Calculated properties

nickeline (NiAs) (P63/mmc); MACE-MPA-0 (machine-learned potential); cell volume per atom: 14.6 Å^3/atom [observed: volume = 14.07 Å³/atom (diffraction)]
WC-type MoC; PBE; cell volume per atom: 10.4 Å^3/atom
NO2Br (Pnma); HSE06+D3; cell volume per atom: 19.9 Å^3/atom
P2 S8 (Cc); r2SCAN+D4; cell volume per atom: 24.4 Å^3/atom
Ir3 Ni1 (P-6m2); PBEsol; cell volume per atom: 13.3 Å^3/atom
beta-KBiS2; r2SCAN; cell volume per atom: 27.3 Å^3/atom [observed: volume = 27.18 Å³/atom (293 K, diffraction)]
Mg1 O1 (Fm-3m), -1% equibiaxial strain in (001); PBE+D3(BJ); cell volume per atom: 9.1 Å^3/atom [observed: unstrained Mg1 O1 (Fm-3m): volume = 9.34 Å³/atom (diffraction)]
O5 V2 (P321); r2SCAN+rVV10; cell volume per atom: 17.3 Å^3/atom [observed: O5 V2 (Pmmn): volume = 12.91 Å³/atom (diffraction)]
Bi3 Na4 Tl9 (Pm-3m); r2SCAN; cell volume per atom: 29.8 Å^3/atom
Bi2 Pb1 Se4 (R-3m); r2SCAN+rVV10; cell volume per atom: 29.0 Å^3/atom
F6 Mg1 Ti1 (R-3); r2SCAN; cell volume per atom: 13.2 Å^3/atom
Cl9 Cs4 I3 Sb2 (Amm2); HSEsol; cell volume per atom: 35.6 Å^3/atom
greenockite (CdS), external pressure of 6 GPa; Stillinger-Weber (force field); cell volume per atom: 22.8 Å^3/atom [observed: CdS (P63mc) at ambient pressure: volume = 25.12 Å³/atom (diffraction)]
K1 Li1 O1 (P6_3/mmc); r2SCAN; cell volume per atom: 13.7 Å^3/atom
B2 Co1 Mn1 (Pmn2_1); r2SCAN; cell volume per atom: 8.0 Å^3/atom
zinc-blende BP (F-43m), -1% uniaxial strain along [111]; SevenNet-l3i5+D3(BJ) (machine-learned potential); cell volume per atom: 11.3 Å^3/atom [observed: unstrained BP (F-43m): volume = 11.77 Å³/atom (diffraction)]
proustite Ag3AsS3; PBE; cell volume per atom: 22.8 Å^3/atom [observed: volume = 21.03 Å³/atom (300 K, diffraction)]
Pt2Ga3 (P-3m1); SCAN; cell volume per atom: 15.9 Å^3/atom [observed: volume = 15.95 Å³/atom (diffraction)]
AsTe (Fm-3m); r2SCAN+rVV10; cell volume per atom: 25.4 Å^3/atom
rock-salt MgS (Fm-3m); r2SCAN; cell volume per atom: 17.5 Å^3/atom [observed: volume = 17.61 Å³/atom (diffraction)]
Fe3Co5Si6 (P-1); r2SCAN; cell volume per atom: 10.5 Å^3/atom
B4 Ca2 Co3 Ru3 (Imm2); r2SCAN; cell volume per atom: 11.9 Å^3/atom
natisite-type Li2TiSiO5; r2SCAN+D4; cell volume per atom: 10.0 Å^3/atom
SrMg2Pd (Cmcm); r2SCAN; cell volume per atom: 25.4 Å^3/atom